Computed values

LiPtF4 [P-1] by a learned potential, on a structure that the potential relaxed and DFT didn't -> MLIP-relaxed volume (no DFT relaxation) 11.45 Å³/atom, MLFF formation energy E_form of the MLFF-optimised structure without DFT re-optimisation -1.861 eV per atom, MLP-predicted formation energy with respect to competing phases for a structure relaxed by the MLP only, without DFT 118 meV per atom
CaMg2Sb2 (calcium magnesium antimonide) [P-3m1, trigonal] by WC -> harmonic average of the effective mass of holes over crystal directions 0.209 mₑ
CsYZn3Se5 (cesium yttrium zinc selenide) [R3m, rhombohedral] by DFT-HSE06 -> computed minimum vertical gap between the valence and conduction bands 2.51 eV
Ti2Cd intermetallic [I4/mmm, tetragonal], +1.6% biaxial strain in the (001) plane by vdW-DF-C09 -> cell volume per atom 17.9 Å³/atom [experiment: unstrained Ti2Cd (I4/mmm): volume = 18.36 Å³/atom (diffraction)]